Computed values

NeFe$_2$F$_6$ (Fm$\bar{3}$m) was studied in r2SCAN+U fit to orders, where its spin-wave bandwidth from exchange constants fitted to magnetic orderings equals 66 meV, its θ$_{CW}$ (fit to energies of magnetic configurations) equals -702 K and its magnon velocity from energy mapping equals 22.2 km/s.
Measurements on unstrained CdS (β, zincblende, F-43m) find a band gap of 2.5 eV. Within GLLB-SC, zinc-blende CdS (F-43m) (+2.4% biaxial strain in the (001) plane, other dimensions held) is found to have a calculated direct band gap of 2.172 eV.
Within SevenNet-l3i5+D3(BJ) (machine-learned potential), a two-dimensional crystal of Bi$_2$SSe$_2$ (R$\bar{3}$m) (1 layer thick) is found to have a cleaving energy of 0.40 J m⁻².
When unstrained Ba2CuO2Cl (R-3m) is measured, the volume is 24.99 Å³/atom (diffraction). Ba$_2$CuO$_2$Cl (R$\bar{3}$m) ([0001] axis strained uniaxially by +1.5%) was studied in AM05, where its volume per atom equals 25.0 Å³ per atom.
In the lab, YTaO4 (P2/c) shows a formation enthalpy of -2067 kJ/mol (M' monoclinic, powder, 298 K, oxide melt solution calorimetry with literature oxide enthalpies). Within DFT (LDA), M'-YTaO$_4$ is found to have an E$_{form}$ of -3.67 eV/atom.
CsPdPb (P4$_2$/mmc) was studied in DFT (r2SCAN), where its crystallographic density D$_x$ equals 6.36 g/cm3 and its E$_{coh}$ equals 2.78 eV/atom.
Within DFT (r2SCAN), 2H-MoSe$_2$ is found to have a magnetization M of 0.00 μB/atom.
Within DFT (r2SCAN), α-Ta$_2$C (P$\bar{3}$m1) is found to have a r2SCAN (∂p/∂T)_V at 300 K of 3.55 MPa/K.
Within hybrid DFT (HSE06), LaAgNb$_4$O$_{12}$ (Pm) is found to have a calculated VBM–CBM gap of 3.04 eV.
Ag$_2$AlCrO$_4$ (R$\bar{3}$m) was studied in r2SCAN+U, where its FM stabilisation energy with both spin configurations on a common structure equals -26.4 meV per magnetic atom, its change in E$_{AFM}$ − E$_{FM}$ per 1% volume expansion equals 4.36 meV per magnetic atom, its volume change on going from antiparallel to parallel spin order equals 0.46 %, its local moment size ratio m$_{FM}$/m$_{AFM}$ equals 1.02, its relative reduction in E$_{FM}$ − E$_{AFM}$ at ΔV/V = +1% equals 16.5 % and its energy difference E$_{FM}$ − E$_{AFM}$ at the same geometry equals 26 meV per magnetic atom.
Within DFT (r2SCAN), NiRh$_2$Se$_4$ (C2/m) is found to have a maximum local moment m$_{max}$ of 1.06 μ_B, a volume magnetization μ$_{0M}$ of 0.00 T, an absolute value of the spin polarization at E$_F$ of 0.0 % and an energetic preference for ferromagnetism over the lowest-lying alternative ordering of -51 meV per magnetic atom.
Within r2SCAN+rVV10, H$_5$O$_2$I (Cm) is found to have a volume per atom of 12.8 Å³ per atom.
HfZr$_3$C$_3$N (C2/m) was studied in PET-MAD-S 1.6 (machine-learned potential), where its enthalpy of mixing ΔH$_{mix}$ from the I4/mmm end members HfZr$_3$N$_4$ and HfZr$_3$C$_4$ equals -53.56 meV/atom.
As measured, Ho3GaS6 (Cmc21) has a band gap of 3.03 eV (powder, optical absorption edge). Within G0W0 with the Bethe-Salpeter equation (from r2SCAN), Ho$_3$GaS$_6$ (Cmc2$_1$) (remark: 4f levels left out) is found to have a calculated G0W0+BSE optical gap of 3.38 eV, an energy of the lowest-lying direct excitonic state at the G₀W₀+BSE level of 3.40 eV and a calculated exciton binding energy included in the optical gap of 0.22 eV.
Within DFT (r2SCAN), Cr2MnFeP4 (Cc) is found to have a volume per atom of 12.5 Å³ per atom.
Cu$_2$O(OH)F (Cc) was studied in DFT (r2SCAN), where its magnetization M equals 0.00 μB/atom.
Within DFT (r2SCAN), Zn$_3$(SO$_4$)$_2$(TeO$_3$) (P1) is found to have a r2SCAN electronic dielectric constant of 2.81.
Within DFT (PBE), the (111) surface of NiCuBe2 (Fm-3m) (no spin) is found to have an electron work function of 4.51 eV.
Within r2SCAN+U+rVV10, Li$_2$CoI$_4$ (I$\bar{4}$2m) is found to have a volume per atom of 34.2 Å³ per atom.
The (100) surface of LiLu2Ru (Fm-3m) was studied in DFT (r2SCAN), where its E$_{surf}$ equals 1.13 J m⁻².
In the lab, CuBr (F-43m) shows an optical gap of 2.97 eV (the lowest exciton, extrapolated to 0 K). CuBr (P$\bar{4}$3n) was studied in hybrid DFT (HSE06), where its calculated min. direct gap equals 1.90 eV.
Within DFT (r2SCAN), Ba$_8$Ti$_3$SiS$_{16}$ (Cm) is found to have a magnetization M of 0.00 μB/atom.
Within r2SCAN+rVV10, YAl$_2$AsSe$_6$ (P1) is found to have an E$_{form}$ of -1.02 eV/atom.
Within DFT (PBEsol), LaYO$_3$ (P3m1) is found to have a wavenumber of the lowest-lying optical phonon at the Brillouin zone centre (negative if imaginary) of 119.6 cm⁻¹, a lattice thermal conductivity (κ$_{xx}$ + κ$_{yy}$ + κ$_{zz}$)/3 at 300 K of 4.950 W/(m·K), a basal-plane (⊥ c) lattice thermal conductivity at T = 300 K of 4.892 W/(m·K), a κ$_{ph}$ ∥ c at 300 K of 5.065 W/(m·K) and a mean κ$_{lat}$ of the monoisotopic crystal at T = 300 K of 4.951 W/(m·K).